{"compound": "LuRhO3 perovskite", "method": "r2SCAN + SOC", "spin splitting of the valence band [meV]": 0.00, "linear-in-k valence-band spin-splitting parameter [eV Å]": 0.00, "conduction-electron spin splitting [meV]": 0.00, "conduction-band spin-splitting coefficient α [eV Å]": 0.00}
{"compound": "InFeB2O6", "space_group": "R-3", "method": "PBEsol+DMFT", "remark": "not the ground state", "long-time d-shell moment in the paramagnet (maximum over sites) [μB]": 4.736, "highest instantaneous on-site magnetic moment of the d electrons [μB]": 4.760}
{"compound": "SrIn2P2", "space_group": "P6_3/mmc", "method": "HSE06 + SOC", "thermopower S (undoped, T = 600 K) [uV/K]": -137, "thermopower S (undoped, T = 900 K) [uV/K]": -32}
{"compound": "SrBi2Te4", "space_group": "R-3m", "method": "r2SCAN+rVV10", "formation energy per atom [eV/atom]": -0.7}
{"compound": "GaSb(110)/K3Bi(10-10) junction", "method": "r2SCAN+rVV10", "work of separation (WoS) [J m⁻²]": 0.432, "shortest interfacial contact distance [Å]": 2.96, "interface dipole [eV]": 2.15}
{"compound": "Ti2MnIr2CoAl2", "space_group": "P-4m2", "method": "AM05", "atomic volume [Å³/atom]": 13}
{"compound": "BiCuO3", "space_group": "P2_1/c", "system": "600 K", "method": "r²SCAN", "frequency at 50% cumulative lattice thermal conductivity [cm⁻¹]": 38, "frequency at 90% cumulative lattice thermal conductivity [cm⁻¹]": 195}
{"compound": "CaPdTeO6", "space_group": "P-31c", "method": "r²SCAN", "shortest Te–O distance [Å]": 1.94, "shortest Pd–O distance [Å]": 2.00, "shortest Ca–O distance [Å]": 2.37}
{"compound": "rock-salt zinc selenide", "method": "r²SCAN", "a-axis lattice constant [Å]": 5.316, "density [g/cm³]": 6.381, "average nearest-neighbor distance [Å]": 2.658, "minimum first-shell distance around Se [Å]": 2.658, "longest Se–neighbour distance in the first coordination sphere [Å]": 2.658, "observed": "ZnSe (zincblende, F-43m): density = 5.262 g/cm³"}
{"compound": "bismuthinite (Bi2S3)", "space_group": "Pnma", "method": "r2SCAN+D4, under hydrostatic pressure", "bulk modulus K [GPa]": 31, "observed": "bulk modulus = 38.9 GPa (powder, pressure-volume equation of state)"}
{"compound": "BiSb3Te6", "space_group": "R-3m", "system": "Te vacancy, site 18h at 0.16 0.84 0.12", "method": "HSE", "remark": "further charges may be stable", "transition level ε(+2/-2) measured from the VBM [eV]": 0.22, "transition level ε(+2/-2) measured down from the CBM [eV]": 0.30}
{"compound": "Mg2Fe3Si3N8", "space_group": "P1", "method": "r²SCAN", "largest atomic magnetic moment [μB]": 3.38, "net magnetization [T]": 0.27, "modulus of the electron spin polarization P(E_F) [%]": 100, "lowest energy among non-FM spin configurations, referenced to FM [meV per magnetic atom]": -242}
{"compound": "ZrOSe", "space_group": "P4/nmm", "method": "r²SCAN", "magnitude of the O quadrupole coupling constant [MHz]": 1.01, "highest ν_NQR(O) [MHz]": 0.304, "EFG tensor eigenvalue V_zz for Se [×10²¹ V/m²]": -1.06, "EFG asymmetry (Se)": 0.00}
{"compound": "ThCo2Ni3", "space_group": "Cmmm", "method": "revTPSS", "atomic volume [Å³/atom]": 13}
{"compound": "Sc3S2", "space_group": "R-3m", "method": "r²SCAN", "magnetization M [μ_B/atom]": 0.2}
{"compound": "K3LiPb3O8", "space_group": "R-3m", "method": "r2SCAN shifted to the HSE06 gap", "calculated blueshift of the absorption onset from the bandgap [eV]": 0.62, "lowest photon energy with direct absorption coefficient α_dir ≥ 10 μm⁻¹ [eV]": 3.55, "coefficient of direct absorption for 589 nm light [per μm]": 0.00, "ideal solar cell efficiency η (thickness L = 0.5 μm, direct absorption) [%]": 4.9}
{"compound": "Rb2AgCrSe4", "space_group": "Fddd", "method": "r2SCAN+rVV10", "atomic volume [Å³/atom]": 30}
{"compound": "CoMn2Ti2S8", "space_group": "C2/m", "method": "r²SCAN", "root-mean-square displacement of titanium atoms along a at 298 K [Å]": 0.110, "rms displacement u_rms of Ti along [010] at T = 298 K [Å]": 0.110, "298 K rms displacement ⟨u_c²⟩^(1/2) of titanium atoms [Å]": 0.104, "root-mean-square displacement of sulfur atoms along a at 298 K [Å]": 0.092, "rms displacement u_rms of S along [010] at T = 298 K [Å]": 0.086, "298 K rms displacement ⟨u_c²⟩^(1/2) of sulfur atoms [Å]": 0.088}
{"compound": "Y8Ag2Zn", "space_group": "C2/m", "method": "r²SCAN", "Weiss temperature θ_W [K]": 59}
{"compound": "SrCaPtAu", "space_group": "F-43m", "system": "197Au Mössbauer spectrum", "method": "r²SCAN", "Mössbauer quadrupole splitting of gold [mm/s]": 0.00}
{"compound": "Ni8GaB2", "space_group": "C2/m", "method": "r²SCAN", "bulk modulus K [GPa]": 222}
{"compound": "Ba2Ni3Ir5", "space_group": "R-3m", "method": "r²SCAN", "remark": "the magnetic order is undecided", "largest atomic magnetic moment [μB]": 0.72, "net magnetization [T]": 0.02, "modulus of the electron spin polarization P(E_F) [%]": 3, "lowest energy among non-FM spin configurations, referenced to FM [meV per magnetic atom]": 1}
{"compound": "Cu2MnHfS4", "space_group": "I-42m", "system": "ε_biax = +1% in the (010) plane", "method": "r2SCAN+rVV10", "magnetization M [μ_B/atom]": 0.0}
{"compound": "ScIrAg6", "space_group": "Fm-3m", "method": "GGA-PBEsol", "calculated band gap E_g [eV]": 0.0}
{"compound": "arsenic monosulfide (AsS)", "space_group": "Pbcn", "system": "point defect O_{S}, position 8d, fractional coordinates 0.11, 0.39, 0.54, growth limit with the lowest E_form for this defect", "method": "r2SCAN+rVV10 with HSE06 band edges", "formation energy ΔE_f with the Fermi level at the center of the bandgap [eV]": 0.34}
{"compound": "Ba3CoC4", "space_group": "C2/m", "method": "GGA-PBEsol", "remark": "without LO-TO splitting", "highest Γ-point phonon frequency [cm⁻¹]": 1635}
{"compound": "Na14Mg2O9", "space_group": "P-3", "method": "r²SCAN", "conduction-band effective mass [m0]": 0.39}
{"compound": "Rb3Pb2SnCl9", "space_group": "P-3m1", "method": "r2SCAN+rVV10 shifted to the HSE06 gap", "n_⊥c (λ = 589 nm)": 2.24, "n (E ∥ c, λ = 589 nm)": 2.20}
{"compound": "calcium pyrotantalate (Ca2Ta2O7)", "space_group": "C2/m", "system": "point defect La_{Ca}", "method": "r2SCAN with HSE06 band edges", "zero-phonon line for hole capture in charge state 0 [eV]": 5.05, "lattice relaxation energy for hole capture by the 0 charge state [eV]": 1.07, "avg. phonon energy (h⁺ capture at q = 0) [meV]": 78, "lower bound to the Huang-Rhys S factor for hole capture at a centre in charge state 0": 13.8, "classical barrier for nonradiative hole capture in charge state 0 [eV]": 3.67, "emission maximum assuming radiative hole capture by a center of charge 0 [eV]": 3.97}
{"compound": "MnUSe3", "space_group": "Cmcm", "method": "r²SCAN", "average QTAIM charge of Mn [e]": 1.18, "average QTAIM charge of U [e]": 1.97, "average QTAIM charge of Se [e]": -1.05}
{"compound": "Pd4PtAu7", "space_group": "P-3m1", "method": "r²SCAN", "ε″ (interband, 0.5 eV)": 48, "ε″ (interband, 0.75 eV)": 44, "ε″ (interband, 1 eV)": 39, "ε″ (interband, 1.25 eV)": 29, "ε″ (interband, 1.5 eV)": 22, "ε″ (interband, 2 eV)": 15}
{"compound": "BaCu2O4", "space_group": "I41/a", "method": "HSE06+D3", "atomic volume [Å³/atom]": 13}